First-principles data

Calculations on CuS2Sb (C2/c) with r2SCAN+rVV10 yield a calculated density of 4.97 g/cm^3 and a decomposition energy (negative if stable) of 34 meV per atom. As measured, CuS2Sb (orthorhombic, Pnma) has a density of 4.98 g/cm³.
With SCAN+rVV10, we obtain for CoNiTa (Cmcm) a formation energy from the elements of -0.22 eV/atom.
With DFT-r2SCAN, we obtain for Sr6YRh(BO3)6 (R-3) a Fröhlich coupling constant α for electrons of 8.66, a hole Fröhlich parameter α_h of 13.8 and a mean longitudinal optical phonon energy of 53 meV.
Calculations on Al6As5Sb (Cm) with r2SCAN+rVV10 (remark: doubtful: it includes the strain energy of another functional's geometry) yield a formation energy from the elements of -0.25 eV/atom.
With DFT-PBEsol, we obtain for SSeTe4Zn6 (I222) a wavenumber of the lowest-lying optical phonon at the Brillouin zone centre (negative if imaginary) of 43.63 cm-1.
With DFT-r2SCAN, we obtain for K3N2Na3O8 (Pbcn) a V/N of 12.7 Å^3/atom.
With r2SCAN+rVV10 with HSE06 band edges, we obtain for a monoclinic ZnWO4(110)/orthorhombic MgTi2O5(001) stack a hole barrier from ZnWO4 into MgTi2O5 of 0.287 eV and an electron barrier from MgTi2O5 into ZnWO4 of 0.185 eV.
Calculations on CaNa2S3 (P-1) with DFT-r2SCAN yield a calculated energy gap of 2.54 eV.
Calculations on Al3Y5 (I4/mcm) with DFT-r2SCAN yield a V/N of 26.4 Å^3/atom.
Calculations on Ag2BiScS4 (P2/m) with DFT-r2SCAN yield a shear modulus of elasticity of 17.0 GPa, an elastic modulus of 47.3 GPa, a lateral contraction ratio ν of 0.39, a calculated density of 5.93 g/cm^3, a modulus of hydrostatic compression of 66.8 GPa and a universal anisotropy factor A_U of 4.0.
Calculations on AgBaBi (P6_3/mmc) with r2SCAN+rVV10 yield an absorptive part of the interband relative permittivity at 0.5 eV of 4.7, an absorptive part of the interband relative permittivity at 0.75 eV of 4.8, an absorptive part of the interband relative permittivity at 1 eV of 5.7, an absorptive part of the interband relative permittivity at 1.25 eV of 7.5, an absorptive part of the interband relative permittivity at 1.5 eV of 7.3 and an absorptive part of the interband relative permittivity at 2 eV of 22.
With r2SCAN + spin-orbit coupling, we obtain for electrons in BaO4Sn3 (P-62c) a maximum power factor divided by relaxation time at 300 K with a Seebeck coefficient magnitude of at least 100 μV/K of 13 ×10¹⁰ W/(m K² s).
With DFT-r2SCAN, we obtain for AlCePd2 (Pnma) (remark: One compound that might be among its lowest competing phases, CePdAl (from the Materials Project, space group Pmmn, with 42 atoms in its primitive cell), went uncalculated, so the energy above the hull may be too low) an energy above the convex hull of 0.0 meV per atom.
With DFT-r2SCAN, we obtain for F2IO2Rb (Pca2_1) a compression modulus of 22 GPa.
Calculations on Cu2NiO4Si (P2/m) (+1.6% uniaxial strain along [001], other dimensions held) with DFT-HSE06 (remark: without LO-TO splitting) yield a highest-frequency Γ mode without LO–TO splitting of 774 cm-1.
Calculations on holes in BaF7Nb (P2_1/m) with HSE06 + spin-orbit coupling (remark: The holes are so heavy that they may hop rather than move in bands, which the calculation assumes) yield a thermopower at 300 K for a doping level of 1e+18 cm⁻³ of 752 uV/K, a thermopower at 300 K for a doping level of 1e+19 cm⁻³ of 554 uV/K, a thermopower at 300 K for a doping level of 1e+20 cm⁻³ of 358 uV/K and a thermopower at 300 K for a doping level of 1e+21 cm⁻³ of 178 uV/K.
With r2SCAN+rVV10, we obtain for Ba2SrTe2 (P4/mbm) a CIELAB lightness L* of 49, an a* value of 10, a yellowness (b*) of 0.00 and a C*_ab of 10.
Calculations on CrMo (Pm-3m) with DFT-r2SCAN yield a formation energy from the elements of 0.18 eV/atom.
Calculations on Cd2MgSe4Zn (I-4) with DFT-HSE06 yield an ε_inf of 5.51, an index of refraction (n) of 2.35, a refractive index anisotropy (Δn) of 0.015, a normal-incidence reflectance below the band gap of 0.162 and an electronic polarizability α_e of 30.0 Å³ per formula unit.
Calculations on CuO8P2SrZn (P-1) with r2SCAN+U yield an O 2p orbital occupancy per atom of 5.1 and a centroid of the occupied O 2p PDOS (E_VBM = 0) of -2.91 eV.
With DFT-r2SCAN, we obtain for Y2RuGa3 (P63/mmc) (remark: metallic, and in good metals electrons carry most of the heat) a B/G ratio of 1.71, a longitudinal sound velocity of 5.12 km/s, a shear wave velocity of 2.94 km/s, a mean sound speed of 3.26 km/s, a Debye temperature of 367 K and a κ_min of 0.87 W/(m K).
With DFT-r2SCAN, we obtain for Ca8ClP5 (I-4) a formation energy from the elements of -1.51 eV/atom.
Calculations on As3Fe4Li3P (P4mm) (double counting: fixed, bands: pbesol, kelvin: 600) with PBEsol+DMFT at 600 K with a fixed double counting, paramagnetic yield a charge gap of the paramagnetic DMFT solution of 0.0 eV, a DMFT mass enhancement 1/Z of 2.85, a Sommerfeld coefficient γ per formula unit from DMFT of 58.5 mJ/(mol K²), a maximum single-axis long-lived local moment of the paramagnetic phase from DMFT of 1.18 Bohr magnetons and a largest equal-time local moment ⟨m_z²⟩^(1/2) from dynamical mean-field theory (DMFT) of 2.10 Bohr magnetons.
Calculations on IrLaNiPSn (P4/nmm) with DFT-r2SCAN yield a plasma frequency ω_p of 3.41 eV, a √⟨v_F²⟩ of 4.61 ×10⁵ m/s, a ρ_0λ product of 21.1 ×10⁻¹⁶ Ω m², a lowest plasma frequency ω_p of 3.11 eV, a maximum Drude plasma frequency of 3.54 eV and a ρλ along the most favorable axis of 19.3 ×10⁻¹⁶ Ω m².